First-principles data

We ran PBEsol on ordered AlAs0.5P0.5 (#166) and found that its lowest optical phonon at the zone centre (negative if imaginary) is 138.7 cm⁻¹, its mean linear thermal expansion coefficient at 300 K is 13.68 10⁻⁶/K, its thermal expansion coefficient across the c axis at 300 K is 15.59 10⁻⁶/K, its thermal expansion coefficient along the c axis at 300 K is 9.862 10⁻⁶/K, its mean Grüneisen parameter at 300 K is 1.782 and its heat capacity at constant pressure at 300 K is 47.46 J/(mol K).

We ran PET-OMAD-S (machine-learned potential) on Li2RhGa (F-43m) and found that its lowest optical phonon at the zone centre (negative if imaginary) is 183.3 cm⁻¹, its mean linear thermal expansion coefficient at 300 K is 14.49 10⁻⁶/K, its mean Grüneisen parameter at 300 K is 1.400, its heat capacity at constant pressure at 300 K is 87.88 J/(mol K) and its entropy at 298.15 K is 103.68 J/(mol K).

We ran PBEsol on NbO (Pm-3m) and found that its lowest optical phonon at the zone centre (negative if imaginary) is 165.4 cm⁻¹, its mean linear thermal expansion coefficient at 300 K is 4.956 10⁻⁶/K, its mean Grüneisen parameter at 300 K is 1.445, its heat capacity at constant pressure at 300 K is 40.44 J/(mol K) and its entropy at 298.15 K is 39.58 J/(mol K). Experiment gives it a linear thermal expansion coefficient of 4.8 10⁻⁶/K (295 to 1123 K, quoted in a table), a heat capacity of 9.86 cal/(mol K) (298 K) and a standard entropy of 46 J/(mol K) (298 K).

When KZnP (#194) is calculated with PBEsol, the lowest optical phonon at the zone centre (negative if imaginary) is 57.58 cm⁻¹, the mean linear thermal expansion coefficient at 300 K is 18.70 10⁻⁶/K, the thermal expansion coefficient across the c axis at 300 K is 7.451 10⁻⁶/K, the thermal expansion coefficient along the c axis at 300 K is 41.21 10⁻⁶/K, the mean Grüneisen parameter at 300 K is 1.250 and the heat capacity at constant pressure at 300 K is 71.34 J/(mol K).

When antifluorite Na2Te is calculated with PET-OMAD-S (machine-learned potential), the lowest optical phonon at the zone centre (negative if imaginary) is 133.5 cm⁻¹, the mean linear thermal expansion coefficient at 300 K is 35.31 10⁻⁶/K, the mean Grüneisen parameter at 300 K is 1.583, the heat capacity at constant pressure at 300 K is 76.38 J/(mol K) and the entropy at 298.15 K is 127.86 J/(mol K). Experiment gives it a heat capacity of 77.3 J/(mol K) (C1 type, 298.15 K).

We ran PET-OMAD-S (machine-learned potential) on fluorite-type PtSn2 and found that its lowest optical phonon at the zone centre (negative if imaginary) is 128.4 cm⁻¹, its mean linear thermal expansion coefficient at 300 K is 12.69 10⁻⁶/K, its mean Grüneisen parameter at 300 K is 1.952, its heat capacity at constant pressure at 300 K is 74.61 J/(mol K) and its entropy at 298.15 K is 132.66 J/(mol K).

We ran PBEsol on AgAl (#194) and found that its lowest optical phonon at the zone centre (negative if imaginary) is 53.84 cm⁻¹, its mean linear thermal expansion coefficient at 300 K is 18.01 10⁻⁶/K, its thermal expansion coefficient across the c axis at 300 K is 20.03 10⁻⁶/K, its thermal expansion coefficient along the c axis at 300 K is 13.97 10⁻⁶/K, its mean Grüneisen parameter at 300 K is 2.317 and its heat capacity at constant pressure at 300 K is 49.46 J/(mol K).

We ran PET-OMAD-S (machine-learned potential) on Cu3Au-type PtCu3 (at 1.5 GPa) and found that its lowest optical phonon at the zone centre (negative if imaginary) is 136.7 cm⁻¹, its mean linear thermal expansion coefficient at 300 K is 12.57 10⁻⁶/K, its mean Grüneisen parameter at 300 K is 2.224, its heat capacity at constant pressure at 300 K is 97.08 J/(mol K) and its entropy at 298.15 K is 137.92 J/(mol K).

We ran PET-OMAD-S (machine-learned potential) on BaGe2 (#164) and found that its lowest optical phonon at the zone centre (negative if imaginary) is 103.0 cm⁻¹, its mean linear thermal expansion coefficient at 300 K is 18.23 10⁻⁶/K, its thermal expansion coefficient across the c axis at 300 K is 22.78 10⁻⁶/K, its thermal expansion coefficient along the c axis at 300 K is 9.145 10⁻⁶/K, its mean Grüneisen parameter at 300 K is 1.665 and its heat capacity at constant pressure at 300 K is 74.34 J/(mol K).

We ran PBEsol on Heusler TaRu2Ga and found that its lowest optical phonon at the zone centre (negative if imaginary) is 164.2 cm⁻¹, its mean linear thermal expansion coefficient at 300 K is 6.443 10⁻⁶/K, its mean Grüneisen parameter at 300 K is 1.902, its heat capacity at constant pressure at 300 K is 94.64 J/(mol K) and its entropy at 298.15 K is 121.36 J/(mol K).

When SrPd2Si2 (#139) is calculated with PBEsol, the lowest optical phonon at the zone centre (negative if imaginary) is 104.2 cm⁻¹, the mean linear thermal expansion coefficient at 300 K is 13.64 10⁻⁶/K, the mean Grüneisen parameter at 300 K is 1.945, the heat capacity at constant pressure at 300 K is 120.70 J/(mol K) and the entropy at 298.15 K is 165.95 J/(mol K).

When AgAl3 (P-6m2) is calculated with PBEsol, the lowest optical phonon at the zone centre (negative if imaginary) is 83.09 cm⁻¹, the mean linear thermal expansion coefficient at 300 K is 18.70 10⁻⁶/K, the mean Grüneisen parameter at 300 K is 2.168, the heat capacity at constant pressure at 300 K is 97.48 J/(mol K) and the entropy at 298.15 K is 127.56 J/(mol K).

When antifluorite Mg2Ge (Fm-3m) is calculated with PBEsol, the lowest optical phonon at the zone centre (negative if imaginary) is 217.4 cm⁻¹, the mean linear thermal expansion coefficient at 300 K is 15.43 10⁻⁶/K, the mean Grüneisen parameter at 300 K is 1.377, the heat capacity at constant pressure at 300 K is 70.65 J/(mol K) and the entropy at 298.15 K is 88.86 J/(mol K). Experiment gives it a linear thermal expansion coefficient of 15 10⁻⁶/K (300 K, quoted from Chung et al.), a Grüneisen parameter of 1.46 (polycrystal, 295 K, macroscopic value from thermal expansion and calorimetry), a heat capacity of 16.62 cal/(mol K) (298 K) and a standard entropy of 20.67 cal/(mol K) (298 K).

We ran PET-OMAD-S (machine-learned potential) on MoP (#109) and found that its lowest optical phonon at the zone centre (negative if imaginary) is 143.4 cm⁻¹, its mean linear thermal expansion coefficient at 300 K is 6.073 10⁻⁶/K, its mean Grüneisen parameter at 300 K is 1.591, its heat capacity at constant pressure at 300 K is 43.08 J/(mol K) and its entropy at 298.15 K is 44.44 J/(mol K).

We ran PBEsol on L21 ScPd2In and found that its lowest optical phonon at the zone centre (negative if imaginary) is 97.17 cm⁻¹, its mean linear thermal expansion coefficient at 300 K is 13.46 10⁻⁶/K, its mean Grüneisen parameter at 300 K is 2.330, its heat capacity at constant pressure at 300 K is 100.16 J/(mol K) and its entropy at 298.15 K is 158.12 J/(mol K).

We ran PBEsol on half-Heusler TiCoSb (F-43m) and found that its lowest optical phonon at the zone centre (negative if imaginary) is 238.3 cm⁻¹, its mean linear thermal expansion coefficient at 300 K is 7.690 10⁻⁶/K, its mean Grüneisen parameter at 300 K is 1.574, its heat capacity at constant pressure at 300 K is 68.97 J/(mol K) and its entropy at 298.15 K is 81.84 J/(mol K).

We ran PBEsol on hexagonal LiO and found that its lowest optical phonon at the zone centre (negative if imaginary) is 134.4 cm⁻¹, its mean linear thermal expansion coefficient at 300 K is 24.39 10⁻⁶/K, its thermal expansion coefficient across the c axis at 300 K is 26.02 10⁻⁶/K, its thermal expansion coefficient along the c axis at 300 K is 21.12 10⁻⁶/K, its mean Grüneisen parameter at 300 K is 1.498 and its heat capacity at constant pressure at 300 K is 2.289 k_B per atom. In the lab, it shows a heat capacity of 70.67 J/(mol K) for Li2O2 (298 K).

We ran PBEsol on NaInO2 (R-3m) and found that its lowest optical phonon at the zone centre (negative if imaginary) is 146.6 cm⁻¹, its mean linear thermal expansion coefficient at 300 K is 13.97 10⁻⁶/K, its thermal expansion coefficient across the c axis at 300 K is 10.31 10⁻⁶/K, its thermal expansion coefficient along the c axis at 300 K is 21.31 10⁻⁶/K, its mean Grüneisen parameter at 300 K is 1.434 and its heat capacity at constant pressure at 300 K is 85.52 J/(mol K).

When Li2CuP (P63/mmc) is calculated with PBEsol, the lowest optical phonon at the zone centre (negative if imaginary) is 69.14 cm⁻¹, the mean linear thermal expansion coefficient at 300 K is 16.37 10⁻⁶/K, the mean Grüneisen parameter at 300 K is 1.127, the heat capacity at constant pressure at 300 K is 86.52 J/(mol K) and the entropy at 298.15 K is 92.56 J/(mol K).

We ran PET-OMAD-S (machine-learned potential) on WC-type VN and found that its lowest optical phonon at the zone centre (negative if imaginary) is 578.1 cm⁻¹, its mean linear thermal expansion coefficient at 300 K is 5.580 10⁻⁶/K, its thermal expansion coefficient across the c axis at 300 K is 4.566 10⁻⁶/K, its thermal expansion coefficient along the c axis at 300 K is 7.610 10⁻⁶/K, its mean Grüneisen parameter at 300 K is 1.546 and its heat capacity at constant pressure at 300 K is 33.68 J/(mol K). In experiments on VN (Fm-3m), the linear thermal expansion coefficient is 8.1 10⁻⁶/K (294 to 1366 K, approximate), the linear thermal expansion coefficient is 8.1 10⁻⁶/K (293 to 1373 K, porosity 4.5%), the linear thermal expansion coefficient is 9.2 10⁻⁶/K (293 to 1373 K) and the heat capacity is 9.08 cal/(mol K) (298.15 K, low-temperature calorimetry).

When 2H-Ge (at 3 GPa) is calculated with PET-OMAD-S (machine-learned potential), the lowest optical phonon at the zone centre (negative if imaginary) is 51.40 cm⁻¹, the mean linear thermal expansion coefficient at 300 K is 1.233 10⁻⁶/K, the thermal expansion coefficient across the c axis at 300 K is 2.779 10⁻⁶/K, the thermal expansion coefficient along the c axis at 300 K is -1.858 10⁻⁶/K, the mean Grüneisen parameter at 300 K is 0.167 and the heat capacity at constant pressure at 300 K is 23.02 J/(mol K). In the lab, Ge (Fd-3m) at ambient pressure shows a linear thermal expansion coefficient of 5.8 10⁻⁶/K (300 K), a Grüneisen parameter of 0.72 (298 K) and a heat capacity of 22.5 J/(mol K) (historical 1886 measurement). In the lab, Ge (cubic, Fd-3m) at ambient pressure shows a linear thermal expansion coefficient of 6.1 10⁻⁶/K. In the lab, Ge (diamond (A4), Fd-3m) at ambient pressure shows a linear thermal expansion coefficient of 6 10⁻⁶/K (mean value).

When tetragonal PdO (at 15 GPa) is calculated with PBEsol, the lowest optical phonon at the zone centre (negative if imaginary) is 163.1 cm⁻¹, the mean Grüneisen parameter at 300 K is 0.812, the heat capacity at constant pressure at 300 K is 36.64 J/(mol K) and the entropy at 298.15 K is 37.92 J/(mol K). In the lab, PdO (P42/mmc) at ambient pressure shows a heat capacity of 31.4 J/(mol K) (298 K) and a standard entropy of 38.94 J/(mol K) (298 K).

When SrZn2As2 (P-3m1) is calculated with PBEsol, the lowest optical phonon at the zone centre (negative if imaginary) is 57.11 cm⁻¹, the mean linear thermal expansion coefficient at 300 K is 13.89 10⁻⁶/K, the thermal expansion coefficient across the c axis at 300 K is 12.15 10⁻⁶/K, the thermal expansion coefficient along the c axis at 300 K is 17.38 10⁻⁶/K, the mean Grüneisen parameter at 300 K is 1.405 and the heat capacity at constant pressure at 300 K is 121.80 J/(mol K).

We ran PET-OMAD-S (machine-learned potential) on antiperovskite La3InN (#221) and found that its lowest optical phonon at the zone centre (negative if imaginary) is 51.06 cm⁻¹, its mean linear thermal expansion coefficient at 300 K is 8.233 10⁻⁶/K, its mean Grüneisen parameter at 300 K is 1.082, its heat capacity at constant pressure at 300 K is 121.60 J/(mol K) and its entropy at 298.15 K is 238.00 J/(mol K).

When ordered In0.25Ga0.75P (#115) is calculated with PET-OMAD-S (machine-learned potential), the lowest optical phonon at the zone centre (negative if imaginary) is 60.70 cm⁻¹, the mean linear thermal expansion coefficient at 300 K is 5.051 10⁻⁶/K, the mean Grüneisen parameter at 300 K is 0.652, the heat capacity at constant pressure at 300 K is 44.48 J/(mol K) and the entropy at 298.15 K is 57.28 J/(mol K).

We ran PET-OMAD-S (machine-learned potential) on AlGa2P2As (I-4m2) and found that its lowest optical phonon at the zone centre (negative if imaginary) is 79.72 cm⁻¹, its mean linear thermal expansion coefficient at 300 K is 4.752 10⁻⁶/K, its mean Grüneisen parameter at 300 K is 0.614, its heat capacity at constant pressure at 300 K is 132.48 J/(mol K) and its entropy at 298.15 K is 163.98 J/(mol K).

When L12 ZnPt3 (Pm-3m) is calculated with PET-OMAD-S (machine-learned potential), the lowest optical phonon at the zone centre (negative if imaginary) is 110.8 cm⁻¹, the mean linear thermal expansion coefficient at 300 K is 9.935 10⁻⁶/K, the mean Grüneisen parameter at 300 K is 2.309, the heat capacity at constant pressure at 300 K is 98.52 J/(mol K) and the entropy at 298.15 K is 158.28 J/(mol K).

We ran PBEsol on Li2AgSn (#216) and found that its lowest optical phonon at the zone centre (negative if imaginary) is 129.5 cm⁻¹, its mean linear thermal expansion coefficient at 300 K is 21.22 10⁻⁶/K, its mean Grüneisen parameter at 300 K is 1.583, its heat capacity at constant pressure at 300 K is 94.36 J/(mol K) and its entropy at 298.15 K is 130.04 J/(mol K).

We ran PBE on purple plague (AuAl2) and found that its lowest optical phonon at the zone centre (negative if imaginary) is 218.7 cm⁻¹, its mean linear thermal expansion coefficient at 300 K is 11.44 10⁻⁶/K, its mean Grüneisen parameter at 300 K is 1.734, its heat capacity at constant pressure at 300 K is 70.80 J/(mol K) and its entropy at 298.15 K is 93.63 J/(mol K).

When TaP (#109) is calculated with PET-OMAD-S (machine-learned potential), the lowest optical phonon at the zone centre (negative if imaginary) is 134.8 cm⁻¹, the mean linear thermal expansion coefficient at 300 K is 5.919 10⁻⁶/K, the mean Grüneisen parameter at 300 K is 1.525, the heat capacity at constant pressure at 300 K is 43.70 J/(mol K) and the entropy at 298.15 K is 50.14 J/(mol K).

We ran PBE on antifluorite Be2B (#225) and found that its lowest optical phonon at the zone centre (negative if imaginary) is 482.5 cm⁻¹, its mean linear thermal expansion coefficient at 300 K is 8.382 10⁻⁶/K, its mean Grüneisen parameter at 300 K is 1.125, its heat capacity at constant pressure at 300 K is 47.25 J/(mol K) and its entropy at 298.15 K is 27.222 J/(mol K).

When CdAu3 (#221) is calculated with PBEsol, the lowest optical phonon at the zone centre (negative if imaginary) is 75.52 cm⁻¹, the mean linear thermal expansion coefficient at 300 K is 17.41 10⁻⁶/K, the mean Grüneisen parameter at 300 K is 3.285, the heat capacity at constant pressure at 300 K is 104.00 J/(mol K) and the entropy at 298.15 K is 194.92 J/(mol K).